Simulation summary

When ZnTe (F-43m) is measured, the electron mass is 0.13 m_e.
Q: What does DFT-r2SCAN give for wurtzite ZnTe (P63mc)?
A: The electron effective mass is 0.11 mₑ.